HSE06 hybrid DFT gives bridgmanite (magnesium metasilicate) in Pnma, No. 62 a formation energy of -2.73 eV/atom. In the lab, it shows a formation enthalpy of -1450 kJ/mol (perovskite, 298 K). r2SCAN meta-GGA gives LiHf4IrBi2 intermetallic in I4/mcm, No. 140 (no spin) a formation energy of -0.49 eV/atom. r2SCAN meta-GGA predicts that ThIr2 intermetallic in I-42d, No. 122 has a formation energy of -0.87 eV/atom. In the lab, ThIr2 (Fd-3m) shows a formation enthalpy of -234 kJ/mol (by high-temperature direct synthesis calorimetry). vdW-DF-cx predicts that Mg2CaSn2S5 in I4/mmm has a formation energy of -1.37 eV/atom. r²SCAN+rVV10 gives Mn2TeO6 in P312, No. 149 a formation energy of -1.71 eV/atom. DFT (PBEsol) gives RuTaCN in P3m1, No. 156 a formation energy of 0.08 eV/atom. PBE+D3 predicts that ZrICl in P3m1, No. 156 has a formation energy of -1.20 eV/atom. r²SCAN+rVV10 predicts that CsK2Au3As2 (cesium potassium gold arsenide) in R-3m, No. 166 has a formation energy of -0.58 eV/atom. r²SCAN+rVV10 gives Sr3PbSe (strontium lead selenide) in P4/mmm, No. 123 a formation energy of -1.15 eV/atom. r2SCAN meta-GGA gives BaBC3N3 in R-3c, No. 167 a formation energy of -0.33 eV/atom. DFT (PBEsol) gives Ga3P2As in P3m1, No. 156 a formation energy of -0.37 eV/atom. r2SCAN meta-GGA predicts that NaTl3Se4 in P4/mcc has a formation energy of -0.52 eV/atom. r2SCAN meta-GGA gives NiHf2S4 (nickel hafnium sulfide) in C2/m, No. 12 a formation energy of -1.44 eV/atom. r2SCAN meta-GGA gives CaZnP2 (calcium zinc phosphide) in R-3m, No. 166 a formation energy of -0.33 eV/atom. DFT (PBE) predicts that WCu2Pt intermetallic in P4/mmm, No. 123 has a formation energy of 0.31 eV/atom. r²SCAN+rVV10 gives Zr4Mg6As5Se5 in P-3m1, No. 164 a formation energy of -1.33 eV/atom. r2SCAN meta-GGA predicts that CaF2·5H2O in P1 has a formation energy of -1.54 eV/atom. HSE06 hybrid DFT predicts that pyrolusite (manganese dioxide) has a formation energy of -1.63 eV/atom. In the lab, it shows a formation enthalpy of -520.9 kJ/mol (pyrolusite, 298 K). DFT (PBE) predicts that TaV2 in P63/mmc has a formation energy of -0.12 eV/atom. SCAN gives W2Ta2Ge3Si5 in Pm a formation energy of -0.20 eV/atom. r2SCAN meta-GGA predicts that InNbS2 (indium niobium sulfide) in P-6m2, No. 187 has a formation energy of -1.04 eV/atom. DFT (PBEsol) gives Cs4UO5 (cesium uranium oxide) in I4/m, No. 87 a formation energy of -2.27 eV/atom. r2SCAN meta-GGA predicts that TeO2 in I212121 has a formation energy of -0.80 eV/atom. In experiments on TeO2 (P41212), the formation enthalpy is -78 kcal/mol (298 K). r²SCAN+rVV10 predicts that LiRhIn2 intermetallic in Fm-3m, No. 225 has a formation energy of -0.50 eV/atom. r2SCAN meta-GGA predicts that Rb2TeI2Cl4 in C2/m, No. 12 has a formation energy of -1.27 eV/atom. r2SCAN meta-GGA predicts that Fe4CuAl8 intermetallic in I4/mmm, No. 139 has a formation energy of -0.25 eV/atom. r²SCAN+rVV10 gives MnSiN2 (manganese silicon nitride) in P-4m2, No. 115 a formation energy of -1.05 eV/atom. r²SCAN+rVV10 gives AgAsS2 in C2/c, No. 15 a formation energy of -0.15 eV/atom. r2SCAN meta-GGA gives ThFe3Co2 in P6/mmm a formation energy of -0.04 eV/atom. r2SCAN meta-GGA gives HgZr2TiS6 (mercury zirconium titanium sulfide) in P-3m1, No. 164 a formation energy of -1.49 eV/atom. r2SCAN meta-GGA predicts that SrCd2I6 (strontium cadmium iodide) in P-3m1, No. 164 has a formation energy of -1.11 eV/atom. r²SCAN+rVV10 predicts that SrAgBi intermetallic in P63/mmc, No. 194 has a formation energy of -0.71 eV/atom.